Simulation summary

Formula  Symmetry  Case  Theory  Result  experiment
rhombohedral ordered Na0.8Li0.2F  R-3m, no. 166  element: Li  PET-MAD, harmonic (on a structure that the potential relaxed and DFT didn't)  upper edge divided by lower edge of the lowest-frequency gap in the phonon spectrum computed with a machine-learning force field (1 without a gap) 1; zero-point energy from a machine-learned potential 45.4 meV/atom; vibrational contribution to the entropy at T = 298 K (ML potential) 48.0 J/(mol K); constant-volume heat capacity C_V at 298 K (MLIP, harmonic approximation) 44.2 J/(mol K); lithium phonon band centre from a machine-learned interatomic potential 270 cm-1; rms displacement of Li along one axis at 298 K from a machine-learned potential 0.177 Å  -
tetragonal Ti2MoSnH2  P42/mmc, no. 131  element: H  a learned potential, harmonic, on a structure that the potential relaxed and DFT didn't  upper edge divided by lower edge of the lowest-frequency gap in the phonon spectrum computed with a machine-learning force field (1 without a gap) 3.03; zero-point energy from a machine-learned potential 101.5 meV/atom; vibrational contribution to the entropy at T = 298 K (ML potential) 122.4 J/(mol K); hydrogen phonon band centre from a machine-learned interatomic potential 1261 cm-1; rms displacement of H along one axis at 298 K from a machine-learned potential 0.128 Å  -
tetragonal NaLaO2  I41/amd, no. 141  -  PET-MAD, harmonic (on a structure that the potential relaxed and DFT didn't)  upper edge divided by lower edge of the lowest-frequency gap in the phonon spectrum computed with a machine-learning force field (1 without a gap) 1; zero-point energy from a machine-learned potential 42.3 meV/atom; vibrational contribution to the entropy at T = 298 K (ML potential) 110.8 J/(mol K); constant-volume heat capacity C_V at 298 K (MLIP, harmonic approximation) 88.8 J/(mol K)  -
rhombohedral BaAuHS  R3m, no. 160  element: Ba  a learned potential, harmonic, on a structure that the potential relaxed and DFT didn't  upper edge divided by lower edge of the lowest-frequency gap in the phonon spectrum computed with a machine-learning force field (1 without a gap) 1.43; zero-point energy from a machine-learned potential 71.0 meV/atom; vibrational contribution to the entropy at T = 298 K (ML potential) 145.2 J/(mol K); barium phonon band centre from a machine-learned interatomic potential 79 cm-1  -
LaPtH5  P21  -  PET-OMat, harmonic, on a structure that the potential relaxed and DFT didn't  upper edge divided by lower edge of the lowest-frequency gap in the phonon spectrum computed with a machine-learning force field (1 without a gap) 1.58; zero-point energy from a machine-learned potential 139.7 meV/atom; vibrational contribution to the entropy at T = 298 K (ML potential) 118.3 J/(mol K)  -
cubic Nb3Co3Sb4  I-43d, no. 220  element: Sb  a learned potential, harmonic, on a structure that the potential relaxed and DFT didn't  upper edge divided by lower edge of the lowest-frequency gap in the phonon spectrum computed with a machine-learning force field (1 without a gap) 1.19; zero-point energy from a machine-learned potential 31.2 meV/atom; vibrational contribution to the entropy at T = 298 K (ML potential) 338 J/(mol K); antimony phonon band centre from a machine-learned interatomic potential 150 cm-1; rms displacement of Sb along one axis at 298 K from a machine-learned potential 0.074 Å  -
monoclinic ordered SrHf0.5Zr0.5O3  P21/c, no. 14  -  a learned potential, harmonic, on a structure that the potential relaxed and DFT didn't  upper edge divided by lower edge of the lowest-frequency gap in the phonon spectrum computed with a machine-learning force field (1 without a gap) 1.07; zero-point energy from a machine-learned potential 57.1 meV/atom; vibrational contribution to the entropy at T = 298 K (ML potential) 114.5 J/(mol K)  -
Cd3Fe(SO4)4  Pm  element: Fe  PET-OMat, harmonic (on a structure that the potential relaxed and DFT didn't)  upper edge divided by lower edge of the lowest-frequency gap in the phonon spectrum computed with a machine-learning force field (1 without a gap) 1.38; zero-point energy from a machine-learned potential 82.5 meV/atom; vibrational contribution to the entropy at T = 298 K (ML potential) 509 J/(mol K); constant-volume heat capacity C_V at 298 K (MLIP, harmonic approximation) 410 J/(mol K); iron phonon band centre from a machine-learned interatomic potential 147 cm-1  -
monoclinic Bi3CdO5I  P21, no. 4  -  a learned potential, harmonic, on a structure that the potential relaxed and DFT didn't  upper edge divided by lower edge of the lowest-frequency gap in the phonon spectrum computed with a machine-learning force field (1 without a gap) 1; zero-point energy from a machine-learned potential 43.5 meV/atom; vibrational contribution to the entropy at T = 298 K (ML potential) 319 J/(mol K)  -
triclinic KInSn2Se6  P1, no. 1  element: K  PET-MAD, harmonic (on a structure that the potential relaxed and DFT didn't)  upper edge divided by lower edge of the lowest-frequency gap in the phonon spectrum computed with a machine-learning force field (1 without a gap) 1.54; zero-point energy from a machine-learned potential 22.7 meV/atom; vibrational contribution to the entropy at T = 298 K (ML potential) 448 J/(mol K); constant-volume heat capacity C_V at 298 K (MLIP, harmonic approximation) 240 J/(mol K); potassium phonon band centre from a machine-learned interatomic potential 51 cm-1  -
monoclinic La3SbSe3  C2, no. 5  -  a learned potential, harmonic, on a structure that the potential relaxed and DFT didn't  upper edge divided by lower edge of the lowest-frequency gap in the phonon spectrum computed with a machine-learning force field (1 without a gap) 1; zero-point energy from a machine-learned potential 22.5 meV/atom; vibrational contribution to the entropy at T = 298 K (ML potential) 280.7 J/(mol K)  -
trigonal Li2MgAu3  P-3m1, no. 164  element: Au  a learned potential, harmonic, on a structure that the potential relaxed and DFT didn't  upper edge divided by lower edge of the lowest-frequency gap in the phonon spectrum computed with a machine-learning force field (1 without a gap) 2.74; zero-point energy from a machine-learned potential 36.0 meV/atom; vibrational contribution to the entropy at T = 298 K (ML potential) 221.4 J/(mol K); gold phonon band centre from a machine-learned interatomic potential 65 cm-1; rms displacement of Au along one axis at 298 K from a machine-learned potential 0.136 Å  -
cubic La3Ga  Pm-3m, no. 221  -  a learned potential, harmonic, on a structure that the potential relaxed and DFT didn't  upper edge divided by lower edge of the lowest-frequency gap in the phonon spectrum computed with a machine-learning force field (1 without a gap) 1; zero-point energy from a machine-learned potential 13.5 meV/atom; vibrational contribution to the entropy at T = 298 K (ML potential) 214.4 J/(mol K)  -
orthorhombic NiSi  Pmmn, no. 59  -  PET-MAD, harmonic (on a structure that the potential relaxed and DFT didn't)  upper edge divided by lower edge of the lowest-frequency gap in the phonon spectrum computed with a machine-learning force field (1 without a gap) 1.11; zero-point energy from a machine-learned potential 45.9 meV/atom; vibrational contribution to the entropy at T = 298 K (ML potential) 49.0 J/(mol K); constant-volume heat capacity C_V at 298 K (MLIP, harmonic approximation) 43.8 J/(mol K)  NiSi (Pnma): standard entropy = 10.634 cal/(mol K) (298 K), heat capacity = 45.54 J/(mol K) (298.15 K, adiabatic calorimetry)
tetragonal AgGaSe2  P-4m2, no. 115  element: Ag  a learned potential, harmonic, on a structure that the potential relaxed and DFT didn't  upper edge divided by lower edge of the lowest-frequency gap in the phonon spectrum computed with a machine-learning force field (1 without a gap) 1.1; zero-point energy from a machine-learned potential 26.8 meV/atom; vibrational contribution to the entropy at T = 298 K (ML potential) 160.4 J/(mol K); silver phonon band centre from a machine-learned interatomic potential 79 cm-1  AgGaSe2 (I-42d): standard entropy = 159.6 J/(mol K) (298 K, EMF)
BeZnGe2Sb4  I-4  -  PET-OMAD, harmonic (on a structure that the potential relaxed and DFT didn't)  upper edge divided by lower edge of the lowest-frequency gap in the phonon spectrum computed with a machine-learning force field (1 without a gap) 1.18; zero-point energy from a machine-learned potential 33.1 meV/atom; vibrational contribution to the entropy at T = 298 K (ML potential) 285.6 J/(mol K); constant-volume heat capacity C_V at 298 K (MLIP, harmonic approximation) 184.0 J/(mol K)  -
monoclinic AlI3  P21/c, no. 14  -  a learned potential, harmonic, on a structure that the potential relaxed and DFT didn't  upper edge divided by lower edge of the lowest-frequency gap in the phonon spectrum computed with a machine-learning force field (1 without a gap) 1.44; zero-point energy from a machine-learned potential 24.4 meV/atom; vibrational contribution to the entropy at T = 298 K (ML potential) 190.8 J/(mol K)  standard entropy = 200 J/(mol K) (298 K)
rhombohedral Bi2Se3  R-3c, no. 167  -  PET-MAD, harmonic (on a structure that the potential relaxed and DFT didn't)  upper edge divided by lower edge of the lowest-frequency gap in the phonon spectrum computed with a machine-learning force field (1 without a gap) 1; zero-point energy from a machine-learned potential 17.7 meV/atom; vibrational contribution to the entropy at T = 298 K (ML potential) 243.0 J/(mol K); constant-volume heat capacity C_V at 298 K (MLIP, harmonic approximation) 122.0 J/(mol K)  Bi2Se3 (R-3m): standard entropy = 239.7 J/(mol K) (298 K), heat capacity = 124.3 J/(mol K) (298 K)
Na2Sn2O3  P1  element: Na  a learned potential, harmonic, on a structure that the potential relaxed and DFT didn't  upper edge divided by lower edge of the lowest-frequency gap in the phonon spectrum computed with a machine-learning force field (1 without a gap) 1.12; zero-point energy from a machine-learned potential 47.0 meV/atom; vibrational contribution to the entropy at T = 298 K (ML potential) 199.5 J/(mol K); sodium phonon band centre from a machine-learned interatomic potential 173 cm-1  -
tetragonal SrPt4Si4  I422, no. 97  element: Sr  PET-MAD, harmonic (on a structure that the potential relaxed and DFT didn't)  upper edge divided by lower edge of the lowest-frequency gap in the phonon spectrum computed with a machine-learning force field (1 without a gap) 1.24; zero-point energy from a machine-learned potential 35.0 meV/atom; vibrational contribution to the entropy at T = 298 K (ML potential) 305.1 J/(mol K); constant-volume heat capacity C_V at 298 K (MLIP, harmonic approximation) 205.2 J/(mol K); strontium phonon band centre from a machine-learned interatomic potential 128 cm-1; rms displacement of Sr along one axis at 298 K from a machine-learned potential 0.090 Å  -
trigonal CsNa5S3  P-3m1, no. 164  -  a learned potential, harmonic, on a structure that the potential relaxed and DFT didn't  upper edge divided by lower edge of the lowest-frequency gap in the phonon spectrum computed with a machine-learning force field (1 without a gap) 1; zero-point energy from a machine-learned potential 29.8 meV/atom; vibrational contribution to the entropy at T = 298 K (ML potential) 309.6 J/(mol K)  -
rhombohedral Cu3SbS3  R-3, no. 148  -  a learned potential, harmonic, on a structure that the potential relaxed and DFT didn't  upper edge divided by lower edge of the lowest-frequency gap in the phonon spectrum computed with a machine-learning force field (1 without a gap) 1.12; zero-point energy from a machine-learned potential 32.5 meV/atom; vibrational contribution to the entropy at T = 298 K (ML potential) 261.8 J/(mol K)  Cu3SbS3 (phase not stated): standard entropy = 269.5 J/(mol K) (298 K, EMF)
V4Si2O11  P1  -  PET-OMat, harmonic (on a structure that the potential relaxed and DFT didn't)  upper edge divided by lower edge of the lowest-frequency gap in the phonon spectrum computed with a machine-learning force field (1 without a gap) 1.04; zero-point energy from a machine-learned potential 80.3 meV/atom; vibrational contribution to the entropy at T = 298 K (ML potential) 255 J/(mol K); constant-volume heat capacity C_V at 298 K (MLIP, harmonic approximation) 296 J/(mol K)  -
cubic Hf6Be23  Fm-3m, no. 225  -  a learned potential, harmonic, on a structure that the potential relaxed and DFT didn't  upper edge divided by lower edge of the lowest-frequency gap in the phonon spectrum computed with a machine-learning force field (1 without a gap) 1.16; zero-point energy from a machine-learned potential 75.0 meV/atom; vibrational contribution to the entropy at T = 298 K (ML potential) 473 J/(mol K)  -